First-principles data

| Crystal | Space group | Case | Theory | Remark | Result | lab value |
|---|---|---|---|---|---|---|
| Ba$_{3}$YbInS$_{6}$ | R$\bar{3}$c | - | r2SCAN+rVV10 | - | absolute local spin moment on Yb including SOC 0.68 μB; spin contribution to the total magnetic moment with SOC 0.90 μB per formula unit | - |
| Al$_{3}$B$_{2}$Sb$_{5}$ | I$\bar{4}$m2 | -4.5% biaxial strain parallel to (001), zero out-of-plane strain | sX-LDA | - | computed smallest direct gap 0.419 eV | - |
| TiTaNb2Mo | P21/m | - | r2SCAN | - | formation energy -0.1 eV/atom | - |
| Pca2$_{1}$ HfO$_{2}$(100) grown on Fm$\bar{3}$m Rb$_{2}$TeCl$_{6}$(100) | - | - | r2SCAN+rVV10 | - | work of separation 0.38 J m-2; shortest nearest-neighbour distance across the interface 2.80 Å; interface dipole potential step ΔV 2.21 eV | - |
| Au$_{2}$SnTe$_{3}$ | Imm2 | - | r2SCAN+rVV10 | - | formation energy 0.0 eV/atom | - |
| Cu$_{3}$Sn$_{4}$ | C2/m | at the lattice parameters of Au$_{3}$Sn$_{4}$ | r2SCAN | - | lowest optical-branch frequency at the BZ center (negative for an imaginary mode) 38.24 cm⁻¹ | - |
| SrCaF4 | R-3m | F vacancy, site 6c at 0 0 0.13 | r2SCAN with HSE06 band edges | - | no. of unpaired electrons for defect charge +1 0.00; no. of unpaired electrons for defect charge 0 1; no. of unpaired electrons for defect charge -1 0.00 | - |
| AlTh2ON3 | I4mm | - | r2SCAN | - | atomic volume 13 Å³ per atom | - |
| Y-terminated YB$_{2}$(0001) covered by NiAl(110) | - | - | r2SCAN+rVV10 | - | work of separation 2.89 J m-2; metal–substrate work of adhesion W$_{a}$ (not exceeding 2σ_metal) 2.89 J m-2; equilibrium wetting angle θ$_{eq}$ 63 deg; separation between the metal and substrate slabs 2.63 Å | - |
| AlGaN$_{2}$(0001)/NbGe$_{2}$ interface | - | - | r2SCAN with HSE06 band edges | this method failed its lab check | n-type SBH 2.00 eV; p-type SBH 2.19 eV | - |
| tau7-Fe$_{2}$Al$_{3}$Si$_{3}$ | - | - | r2SCAN | - | atomic volume 13 Å³ per atom | volume 13.52 Å³/atom (294 K, diffraction) |
| trifluorophosphine sulfide (PSF$_{3}$) | P2$_{1}$/c | - | r2SCAN+rVV10 | - | per-atom electron population of the occupied P(3p) states 1.3; DOS-weighted average of E − E$_{VBM}$ over occupied P 3p states -5.84 eV; per-atom electron population of the occupied S(3p) states 4.4; DOS-weighted average of E − E$_{VBM}$ over occupied S 3p states -0.96 eV; per-atom electron population of the occupied F(2p) states 5.4; DOS-weighted average of E − E$_{VBM}$ over occupied F 2p states -6.04 eV | - |
| MgMnGe | P4/nmm | (100) surface, 9.6 Å film | r2SCAN | - | net magnetic moment μ 1.1 μ_B/atom | - |
| Ga$_{3}$NPSb | Cm | (010) facet, 7.5-Å-thick slab | r2SCAN | - | surface energy γ 0.5 J m-2 | - |
| aluminum orthoarsenate (AlAsO$_{4}$) | I$\bar{4}$ | (112) facet, top layer half a layer of O, then AlAs, from the bulk band edges | r2SCAN | - | surface ionization energy 10.6 eV | - |
| Li$_{6}$Zr$_{2}$O$_{7}$ | C2/c | - | r2SCAN | - | modulus of elasticity in shear 71 GPa; Young's modulus E 178 GPa | - |
| CsBaSb | P4/nmm | - | LDA | doubtful | harmonic average of the effective mass of holes over crystal directions 0.975 m0 | - |
| Fe$_{7}$Al$_{2}$ | P$\bar{3}$m1 | - | r2SCAN | - | plasma frequency ω$_{p}$ 5.32 eV; rms Fermi velocity ⟨v_F²⟩^(1/2) 4.81 ×10⁵ m/s; resistivity–mean free path product (ρλ) 11.5 ×10⁻¹⁶ Ω m²; plasma frequency along the direction where it is lowest 4.60 eV; largest principal plasma frequency 5.64 eV; resistivity scaling figure of merit ρλ for the best axis 10.3 ×10⁻¹⁶ Ω m² | - |
| BiMg$_{2}$InO$_{6}$ | R3 | electron carriers | HSE06 + spin-orbit coupling | - | maximum PF/τ at 300 K 2.4 ×10¹⁰ W/(m K² s); maximum PF/τ at 600 K 6.5 ×10¹⁰ W/(m K² s); maximum PF/τ at 900 K 12 ×10¹⁰ W/(m K² s) | - |
| NaMnFe2(PO4)3 | C2/c | - | r2SCAN+U | - | computed minimum direct energy gap 1.64 eV | - |
| BiScSe$_{3}$ | R3m | - | r2SCAN and r2SCAN+rVV10 | signs depend on the cell's orientation | electronic term of the EO tensor element r$_{33}$ 8.19 pm/V; electronic term of the EO tensor element r$_{22}$ -1.95 pm/V; electronic term of the EO tensor element r$_{51}$ -1.10 pm/V; electronic term of the EO tensor element r$_{13}$ -0.77 pm/V | - |
| PtSSe | P3m1 | at 6 GPa | r2SCAN+D3(BJ) | - | density of electronic states g(E) within roughly 0.4 eV on either side of the Fermi level 0.214 states/eV per atom | - |
| potassium hexafluorotitanate(IV) (K$_{2}$TiF$_{6}$) | P$\bar{3}$m1 | (10$\bar{1}$0) facet, top layer K, then F, from the bulk band edges | r2SCAN | - | surface electron affinity (EA) 2.4 eV | - |
| tetragonal zirconia-structured HfO$_{2}$(101) covered by Cr(110) | - | - | r2SCAN+rVV10 | this method failed a lab check: a work of adhesion's change between two substrates | work of separation 2.03 J m-2; metal–substrate work of adhesion W$_{a}$ (not exceeding 2σ_metal) 2.03 J m-2; equilibrium wetting angle θ$_{eq}$ 111 deg | - |